| formula | space group | theory | remark | top zone-centre optical mode [1/cm] | experiment |
|---|---|---|---|---|---|
| rock-salt CaS | Fm3̄m | PET-OMAD-S (machine-learned potential) | without LO-TO splitting | 229 | highest zone-centre phonon 229 cm⁻¹ (single crystal, infrared reflection) |
| 2H-AgGaO₂ | P6₃/mmc | PET-OMAD-S (machine-learned potential) | without LO-TO splitting | 679 | AgGaO2 (3-layer polytype, R-3m): highest zone-centre phonon 674 cm⁻¹ (powder, Raman) |
| NbRuCo₂ | P4/mmm | SevenNet-l3i5 (machine-learned potential) | without LO-TO splitting | 229 | - |
| rock-salt ScN | - | optB86b-vdW | without LO-TO splitting | 304 | ScN (Fm-3m): highest zone-centre phonon 340.7 cm⁻¹ (film, spectroscopic ellipsometry) |